Calculated properties

compound	space group	system	theory	result	experiment
rock-salt calcium telluride	-	-	rev-vdW-DF2	calculated E_g 1.47 eV	optical gap 4.1 eV
monoclinic SnAsBr	P2_1/m, monoclinic	-	r²SCAN+rVV10	net magnetization 0.00 μ_B/atom	-
elemental silver	-	-	DFT-LDA	θ_D from the mean sound velocity 250.9 K	Debye temperature 225 K (fcc)
trigonal Hf2TiN3 (hafnium titanium nitride)	P-3m1, trigonal	-	PET-OMAD-S (machine-learned potential)	bulk elastic modulus 247 GPa	-
cubic AlHO	P2_13, cubic	-	r2SCAN meta-GGA	D_calc 2.40 g cm⁻³; formation energy with respect to competing phases 125 meV per atom; E_coh 4.67 eV per atom	-
half-Heusler TaFeSb	-	temperature: 300	Boltzmann equation in PET-MAD, on a structure that the potential relaxed and DFT didn't	isotropic average of the lattice thermal conductivity κ_l at room temperature from MLP-based BTE calculations 28.01 W/(m·K); κ_ph at room temperature along the most thermally conductive direction, from the BTE using a machine learning potential (MLP) 28.01 W/(m·K); lowest directional lattice thermal conductivity at room temperature from the Boltzmann transport equation with a machine-learning interatomic potential 28.01 W/(m·K); ratio of largest to smallest principal lattice thermal conductivity at room temperature from the phonon Boltzmann equation with a machine-learnt potential 1.00; average lattice thermal conductivity without isotope scattering at room temperature from the Boltzmann transport equation with a machine-learned interatomic potential 28.20 W/(m·K); mean relative phonon linewidth at room temperature (BTE, machine-learning potential) 0.4 %	thermal conductivity 8.8 W/(m K) (polycrystal, 295 K, laser flash)
LiAu2PS4	I222	-	r2SCAN meta-GGA	electronic dielectric constant 5.38	-
trigonal GaBN2	P3m1, trigonal	under biaxial strain of +1.6% in the (0001) plane	r2SCAN meta-GGA	total energy per atom referenced to zero strain 6.805 meV per atom; average in-plane stress (σ_xx + σ_yy)/2 (tensile > 0) 8.112 GPa	-
tetragonal PbSnO2 (lead tin oxide)	P4/nmm, tetragonal	2D sheet, 5 layers thick	PBE+D3(BJ)	cleavage energy E_cl 0.48 J m⁻²	-
TiPtSi	F-43m	-	vdW-DF-cx	volume 16.9 Å³/atom	-
hexagonal Na3RhSi (sodium rhodium silicide)	P-6m2, hexagonal	-	r2SCAN meta-GGA	total solar absorptance of a smooth, flat surface 31 %; quasi-static Q_LSPR (−ε_1/ε_2) at 633 nm 1.47; reflectance R at λ = 633 nm 67 %; light transmittance τ_v of a layer of thickness 10 nm under daylight illumination 55 %; variation of reflectance R with polarisation at 633 nm 26 points; average interband ε_2 from 800 to 2500 nm 9.2	-
trigonal AuPd2InSn2 intermetallic	P-3m1, trigonal	-	PET-MAD-S 1.6 (machine-learned potential)	bulk elastic modulus 80 GPa	-
rhombohedral TlLuS2 (thallium lutetium sulfide)	R-3m, rhombohedral	-	GGA-PBEsol	D_calc 7.661 g cm⁻³; average nearest-neighbor distance 2.795 Å; lattice constant a 3.875 Å; cell length c 22.18 Å; average Lu-site bond length (6 nearest neighbors) 2.674 Å	a = 3.98, c = 22.59 Å (alpha-NaFeO2 type)
cubic calcium fluoride	-	-	GGA-PBEsol	electron band mass 0.55 mₑ	-
CrB-type nickel monoboride	-	under biaxial strain of -1.6% in the (100) plane	GGA-PBEsol	room-temperature resistivity 9.4 μΩ-cm	unstrained NiB (Cmcm): resistivity 50 μΩ cm (298 K)
monoclinic Ga2AsN(010) slab	Cm, monoclinic	16.0 Å thick film	GGA-PBE	surface EA 4.05 eV	-
tetragonal calcium nickel nitride(102) slab	P4_2/mmc, tetragonal	spin polarisation off	r2SCAN meta-GGA	surface energy γ 1.54 J m⁻²	-
Ni2GeSi	Pmc21	(010) surface, 16.9 Å film	BLYP	electronic DOS in a window of about ±0.2 eV centered on the Fermi energy 0.420 states/eV per atom	-
AuGa2	Fm-3m	at 2.5 GPa	r2SCAN meta-GGA	electronic DOS in a window of about ±0.2 eV centered on the Fermi energy 0.279 states/eV per atom; avg. Fermi velocity v_F 11.69 10⁵ m/s; intraband plasma frequency ω_p (isotropic average) 7.716 eV; ρ_0λ averaged over transport directions 11.08 10⁻¹⁶ Ω m²	-
hexagonal La8I7 (lanthanum iodide)	P-6m2, hexagonal	-	r2SCAN meta-GGA	ΔH_f -1.10 eV per atom	-
tetragonal Na2V4O9 (sodium vanadium oxide)	P-4, tetragonal	-	a learned potential, which relaxed it where DFT didn't	MLFF-relaxed volume 15.01 Å³/atom; formation energy of the structure optimised solely with a machine-learnt potential -2.436 eV per atom; energy above hull after MLIP-only relaxation 42 meV per atom	-
cubic potassium bromide	Fm-3m, cubic	using the RbBr cell parameters	GW (G₀W₀@PBE)	calculated E_g 6.82 eV	unstrained KBr (Fm-3m): band gap 7.5 eV
RbNaLi2Se4	P-3m1	2 + 2 superlattice	PBE+D3(BJ)	hole conductivity effective mass (directional harmonic mean) 0.878 mₑ	-
(Cu, Cl)-codoped ZnTe (10^20.6 and 10^16 cm⁻³, respectively) grown at 1000 °C and an anion share of 1	-	-	HSE (33% exact exchange) defect energies in mass action	log₁₀ of the hole density in cm⁻³ 20.26	-